DFT results

In experiments on InSb (F-43m), the cohesive energy is 2.79 eV per atom (atomisation enthalpy) and the formation enthalpy is -30.5 kJ/mol. In experiments on InSb (cubic, F-43m), the density is 5.775 g/cm³ (300 K). Calculations on wurtzite InSb [P63mc] with r²SCAN+rVV10 yield an E_above_hull of 9 meV per atom, a cohesive energy (E_coh) of 2.91 eV atom⁻¹, a density ρ of 5.67 g/cc and a heat of formation with spin-orbit effects included of -0.194 eV atom⁻¹.